formula & space group & case & theory & remark & result & experiment \\
\hline
BaPdSn2 & R-3m & - & r2SCAN & - & worst-axis ρ0λ 41.1 ×10⁻¹⁶ Ω m² & - \\
Ni2Ge(BO3)2 & R-3 & - & r2SCAN+U+rVV10 & - & 2p-projected electron count per B site in the occupied bands 1.0; normalized first moment of the occupied B 2p projected density of states about the VBM -5.99 eV; 2p-projected electron count per O site in the occupied bands 5.0; normalized first moment of the occupied O 2p projected density of states about the VBM -4.42 eV & - \\
LiMgInO3 & Imm2 & - & DSH & - & calculated minimum direct band gap 5.741 eV & - \\
Hf3SiC & Cmcm & ε_biax = -2.4% in the (001) plane & PBEsol & - & electronic density of states near the Fermi level (within about 0.2 eV) 0.538 states/eV per atom; strain energy per atom 20.90 meV atom⁻¹; mean in-plane stress σ∥ (positive = tensile) -8.533 GPa & - \\
MnPt4Cu3 & I4/mmm & - & r2SCAN & - & density of states at the Fermi level with spin-orbit coupling 0.48 per eV per atom; spin-orbit-corrected cohesive energy E_coh 4.75 eV/atom & - \\
Ti2Sn & P63/mmc & - & r2SCAN & - & single-axis rms displacement u_rms (Ti, 0 K) 0.044 angstrom; single-axis rms displacement u_rms (Sn, 0 K) 0.035 angstrom & - \\
TiPt2Cu & I4/mmm & - & HISS & - & electronic density of states near the Fermi level (within about 0.2 eV) 0.339 states/eV per atom; mean Fermi speed 6.410 10⁵ m/s & - \\
Zn2AlO2N & Cmc21 & O vacancy, in equilibrium with the phases into which the crystal would decompose & r2SCAN with HSE06 band edges & further charges may be stable & E_form (EF at midgap) 1.63 eV & - \\
MoCr4Ru & F-43m & - & r2SCAN & - & DOS at EF 0.97 per eV per atom & - \\
TiCrGe & P-62m & (0001)-oriented surface & PBEsol & - & γ_surf 2.34 J m-2 & - \\
Sr2PdAg & R3m & - & PBEsol & - & lowest ω_opt(Γ) (< 0 if imaginary) 66.54 cm⁻¹ & - \\
TlSe-type thallium indium telluride & - & - & rev-vdW-DF2 & - & cell parameter a 8.530 angstrom; lattice constant c 7.243 angstrom & a = 8.478, c = 7.186 Å (diffraction) \\